DFT results

r2SCAN+rVV10 with HSE06 band edges predicts that praseodymium replacing tin in SnPO3F (No. 14) has a zero-phonon line for hole capture in charge state 0 of 3.10 eV, a lattice reorganization energy λ (h⁺ capture, initial q = 0) of 1.31 eV, an average phonon energy ⟨ħω⟩ for hole trapping at a defect of charge 0 of 44 meV, a lower limit on the Huang–Rhys factor for hole capture by a center of charge 0 of 29.6, a classical activation barrier to radiationless hole capture at a centre of charge 0 of 0.61 eV and a peak emission energy Eem for hole capture at charge 0 (if radiative) of 1.79 eV.
r2SCAN gives Sc6Sn2B (No. 225) an electron count per formula unit in the interstitial region of 0.44.
HSE06 predicts that RbBS2 (R-3c) has a computed band gap of 3.83 eV.
r2SCAN predicts that crystalline Mo3Sc on amorphous Al2O3 with 4.5 O/nm² between them (remark: a learned potential made the glass; this method failed its lab check) has a metal gate effective work function of 3.813 eV.
r2SCAN gives the (110) surface plane of MgSi16O32 (No. 10) (Si (out of Si2O3) termination above SiO3 (out of Si2O3) and O, from the bulk band edges) a surface IP of 4.99 eV.
rev-vdW-DF2 gives rock-salt BaS a bulk elastic modulus of 45 GPa. Experimentally, it has a bulk modulus of 55.1 GPa (high-pressure X-ray diffraction).
r2SCAN predicts that Pd8InGa2 (No. 12) has a reflectance (λ = 450 nm) of 53 %, a reflectance (λ = 550 nm) of 58 %, a reflectance (λ = 633 nm) of 61 % and a reflectance (λ = 650 nm) of 61 %.
r2SCAN gives Cu3Ag (C2/m) a mean interband ε″ (800–2500 nm) of 6.2.